Simulation summary

* tetragonal manganese gallium carbide Mn6Ga2C [P4/mmm, #123]: r2SCAN + spin-orbit coupling spin-only saturation magnetization μ₀M_s 0.49 T
* Ti4Mn3Au [P4/mmm]: r2SCAN + spin-orbit coupling spin-only saturation magnetization μ₀M_s 0.16 T
* Fe2NiSi [F-43m]: r2SCAN + spin-orbit coupling spin-only saturation magnetization μ₀M_s 1.41 T; vs lab value: saturation moment per atom 1.025 μB (inverse Heusler, Hg2CuTi type, SQUID magnetometry)
* tetragonal Mn-Fe-Co compound MnFeCo2 [P4/mmm, #123]: r2SCAN + spin-orbit coupling spin-only saturation magnetization μ₀M_s 2.30 T